silver perrhenate (Pnma, No. 62) by r2SCAN+rVV10 => V/N 14.5 Å³ per atom; vs lab value: AgReO4 (I41/a): volume = 14.18 Å³/atom (297 K, diffraction)